First-principles data

| crystal | space group | system | functional | remark | V/N [Å³ per atom] | observed |
|---|---|---|---|---|---|---|
| β1-AlCu3 | - | +0.75% biaxial strain in the (110) plane | DFT (PBEsol) | - | 12 | - |
| Gd2O5Sn | Pnma | - | r²SCAN+rVV10 | - | 15 | - |
| NaMnBrF2 | P21/m | - | r²SCAN+U | - | 18 | - |
| AlTa8 | I4/mmm | -1% biaxial strain in the (001) plane | r2SCAN meta-GGA | - | 18 | - |
| GeMn2Se5 | P-1 | - | HSE06+D3 | - | 22 | - |
| InSc3Te6 | R3m | - | rev-vdW-DF2 | - | 30 | - |
| BrCl7Nb3 | Cm | - | r²SCAN+rVV10 | - | 23 | - |
| GeSi3TaW | P4mm | -0.8% biaxial strain in the (100) plane | DFT (PBEsol) | - | 14 | - |
| Mn2SmSn2 | I4/mmm | - | DFT (PBEsol) | not the ground state | 22 | - |
| AgAu2Ba4 | Pnma | - | r2SCAN meta-GGA | - | 42 | - |
| GeLiZn | Imm2 | - | r2SCAN meta-GGA | - | 16 | GeLiZn (P-6m2): volume = 16.49 Å³/atom (diffraction) |
| Fe3Si2Sr | P63/mmc | - | r2SCAN meta-GGA | - | 17 | - |
| CdGa4Bi4Se | R3m | at 2 GPa | MS-PBEl | - | 31 | - |
| Cu2GaP3S3Si2Zn | P31 | - | r²SCAN+rVV10 | - | 18 | - |
| GeNi2PTb | I4mm | - | r2SCAN meta-GGA | - | 15 | - |
| AlFeGaTa6 | P-6 | - | SevenNet-l3i5 (machine-learned potential) | - | 17 | - |
| C4OSn5 | Immm | +3% biaxial strain in the (001) plane | r²SCAN+SOC | - | 14 | - |
| Br6Cs4Sn | R-3c | - | r²SCAN+rVV10 | - | 41 | - |
| FeGa3Ir2 | P4/mmm | - | DFT-LDA | - | 13 | - |
| MoNbRhTa | F-43m | - | MS2 | - | 16 | - |
| Ag12Al5Sn | P-62m | - | MACE-MPA-0 (machine-learned potential) | - | 17 | - |
| Ag4Fe2SSe7Sn2 | Pm | at 2 GPa | r2SCAN meta-GGA | - | 25 | - |
| Cu3Au-type MnNi3 | - | -2% uniaxial strain along [110] | HSE06 hybrid DFT | - | 11 | unstrained MnNi3 (Pm-3m): volume = 11.60 Å³/atom (diffraction) |
| NiPS | P21/c | - | r2SCAN meta-GGA | - | 16 | NiPS (P213): volume = 14.16 Å³/atom (diffraction) |